Simulation summary

EuHf(BO3)2 (R-3) was studied in r²SCAN, where its other spins edge below the valence band top equals 4.63 eV and its other spins edge above the conduction band bottom equals 0.05 eV.

Within r²SCAN, MoRh2Ti3 (P4/mmm, #123) is found to have an electrons per atom (filled shells, Ti 3d) of 2.8, a band centre from the Fermi level (filled shells, Ti 3d) of -2.28 eV, an electrons per atom (filled shells, Mo 4d) of 5.5, a band centre from the Fermi level (filled shells, Mo 4d) of -1.92 eV, an electrons per atom (filled shells, Rh 4d) of 8.3 and a band centre from the Fermi level (filled shells, Rh 4d) of -3.42 eV.

Cd3SSeTe (P6_3mc, #186) was studied in PBEsol, where its formation energy equals -0.50 eV/atom.

When CsHoZnTe3 (Cmcm) is measured, a = 4.376, b = 16.721, c = 11.582 Å (153 K, diffraction, on the paper's own axes). CsHoZnTe3 (Cmcm) was studied in LDA, where its lattice constant a equals 4.276 Å, its lattice constant b equals 16.349 Å and its lattice constant c equals 11.315 Å.

KSbCl6 (C2/c) was studied in HSE06, where its theoretical band gap equals 3.28 eV.

Within r²SCAN, ZrPd8Al2 (C2/m) is found to have a resistivity times mean free path along worst axis of 20.1 ×10⁻¹⁶ Ω m².

Within r²SCAN, Pd14InTe (P4/mmm) is found to have a shear modulus of 42.2 GPa, a Young's modulus of 117 GPa, a Poisson ratio of 0.39, a density of 11.6 g/cm³, a hydrostatic bulk modulus of 170 GPa and a universal anisotropy index of 2.0.

Within r2SCAN+U, F8KNpRb2 (I-4m2, #119) is found to have a site moments (Np) of 1.80 μB.